[r²SCAN] vanadium tetraphosphide (VP₄) (#15): density = 3.51 g/cm³, cohesive energy = 4.09 eV/atom
[r²SCAN] Mg₂Ag₄Zn₅ (#69): density = 6.78 g/cm³
[r²SCAN] Ti₂PSn (#194): density = 5.656 g/cm³, mean distance to the nearest neighbour = 2.534 Å, lattice constant a = 3.497 Å, lattice constant c = 13.61 Å, mean distance from the Sn site to its 6 nearest neighbours = 2.900 Å
[r²SCAN] Hf₂Ag₃B₃ (#63): density = 11.02 g/cm³
[r²SCAN] Mg₄CuAg₃Sb₄ (#121): density = 6.06 g/cm³, energy above competing phases = 16 meV/atom, cohesive energy = 2.74 eV/atom, states at Fermi level = 0.10 per eV per atom
[r²SCAN] HfTiC (#216): density = 8.78 g/cm³, cohesive energy = 6.95 eV/atom, states at Fermi level = 0.339 per eV per atom
[r2SCAN+rVV10] glassy Ge–Te–Se (28 at.% Ge, 66 at.% Te and 6 at.% Se) (remark: a learned potential made the glass): density = 5.328 g/cm³, Young's modulus = 21.365 GPa, mean coordination = 2.623, mean bond length = 2.654 Å, formation energy = 0.042 eV/atom
[r²SCAN] ZnBeSe₂ (#122): density = 4.88 g/cm³, energy above competing phases = 10 meV/atom, cohesive energy = 3.47 eV/atom
[r²SCAN] Y₃GaO₆ (#36): density = 5.41 g/cm³, energy above competing phases = 2 meV/atom, cohesive energy = 6.65 eV/atom
[HSE] wurtz-stannite CdCu₂SiS₄: density = 4.217 g/cm³, mean distance to the nearest neighbour = 2.235 Å, lattice constant a = 7.640 Å, lattice constant b = 6.508 Å, lattice constant c = 6.270 Å, mean distance from the Cd site to its 4 nearest neighbours = 2.551 Å [measured: density 4.2621 g/cm³ (low-temperature, orthorhombic, X-ray density), a = 7.609, b = 6.481, c = 6.249 Å (single crystal, 296 K, single-crystal XRD, on the paper's own axes)]
[r2SCAN+rVV10] amorphous Ge8In5Te69Se18: density = 5.447 g/cm³, Young's modulus = 19.067 GPa, mean coordination = 2.483, mean bond length = 2.718 Å
[r2SCAN+rVV10] AgIn₂AsTe₂ (#119): density = 5.85 g/cm³, energy above competing phases = 12 meV/atom, cohesive energy = 3.08 eV/atom